Computed values

Crystal & Space group & System & Theory & Result & observed \\
\hline
sodium vanadium oxide Na$_{5}$VO$_{5}$ & Pbcm, orthorhombic & - & r²SCAN & hole mass (along c) 25 m_e & - \\
Li$_{2}$S$_{7}$Sb$_{4}$ & P$\bar{1}$, triclinic & - & r2SCAN+rVV10 & mean Bader basin volume (Li) 4.1 Å³; mean Bader basin volume (Sb) 21.8 Å³; mean Bader basin volume (S) 30.2 Å³ & - \\
tin bismuth arsenide Sn$_{3}$BiAs$_{4}$ & Cmmm, orthorhombic & - & r2SCAN+rVV10 & interband ε2 (3 eV) 10; interband ε2 (5 eV) 1.8 & - \\
Pt$_{3}$Au$_{3}$NiSn intermetallic & Amm2, orthorhombic & in the unit cell of Pd$_{3}$Pt$_{3}$NiSn & PBEsol+DMFT & largest lasting moment of a d shell in the paramagnet 0.784 μB; largest instantaneous moment of a d shell 1.033 μB & - \\
As$_{2}$BaO$_{6}$ & C2/c, monoclinic & Cr replacing As (Cr$_\text{As}$), 4e site at (0, 0.69, 0.25), most favorable growth conditions for the defect & r2SCAN with HSE06 band edges & formation energy with Fermi level at valence band top (charge +1) -1.08 eV; formation energy with Fermi level at valence band top (charge 0) 0.61 eV; formation energy with Fermi level at valence band top (charge -1) 3.85 eV; formation energy with Fermi level at valence band top (charge -2) 7.69 eV; formation energy with Fermi level at valence band top (charge -3) 12.41 eV & - \\
rubidium molybdenum fluoride Rb$_{3}$MoF$_{8}$ & Cmc2$_{1}$, orthorhombic & - & r2SCAN+U & energy above hull 0.0 meV/atom; density 4.06 g/cm³ & - \\
S$_{3}$Sb$_{2}$ & R$\bar{3}$c, rhombohedral & at a pressure of 1 GPa & HSEsol & onset of strong absorption (10 per μm) 2.277 eV; reflectance at 589 nm 36.94 %; refractive index at 589 nm 4.097; extinction coefficient at 589 nm 0.102; refractive index at 193 nm 1.283; extinction coefficient at 193 nm 2.447 & S3Sb2 (amorphous) at ambient pressure: refractive index 2.943 (at 800 nm, ellipsometry) \\
Hg0.125Zn0.875Se0.3125Te0.6875/In0.8125Al0.1875P0.6875Sb0.3125 on InP(110) & - & - & HSE06 + SOC & hole barrier from the first layer into the second -0.193 eV; calculated first layer's gap 1.445 eV; calculated second layer's gap 1.028 eV & - \\
calcium ruthenium iridium silicide Ca$_{2}$RuIr$_{3}$Si$_{4}$ & P$\bar{4}$m2, tetragonal & - & TASK & density of states within about 0.4 eV of the Fermi level 0.400 states/eV per atom & - \\
indium molybdenum oxide In$_{6}$MoO$_{12}$ & R$\bar{3}$, rhombohedral & - & TASK & calculated excess of the least direct gap over the band gap in TASK 0.03 eV & - \\
C10H7N3O & P-1 & - & r2SCAN+rVV10 & volume 9.6 Å³ per atom & volume 10.15 Å³/atom (120 K, diffraction) \\
AsIn$_{3}$P$_{2}$ & C222, orthorhombic & - & HISS & calculated smallest direct gap 1.347 eV & - \\
C16H4Cl4P4 & P-1 & - & r2SCAN+D3(BJ) & calculated smallest direct gap 1.454 eV & - \\
ScMg$_{2}$Ag$_{3}$ intermetallic & P4/mmm, tetragonal & - & r²SCAN & shear modulus 23.7 GPa; Young's modulus 64.1 GPa; Poisson ratio 0.35; density 6.17 g/cm³; hydrostatic bulk modulus 72.2 GPa; universal anisotropy index 8.2 & - \\
CaPt4B & P6/mmm & - & r²SCAN & interband ε2 (0.5 eV) 59; interband ε2 (0.75 eV) 42; interband ε2 (1 eV) 36; interband ε2 (1.25 eV) 36; interband ε2 (1.5 eV) 25; interband ε2 (2 eV) 19 & - \\
BaCu2V2O8 & P-1 & - & r2SCAN+U & nearest neighbours (V–O) 1.66 Å; nearest neighbours (Cu–O) 1.94 Å; nearest neighbours (Ba–O) 2.80 Å & - \\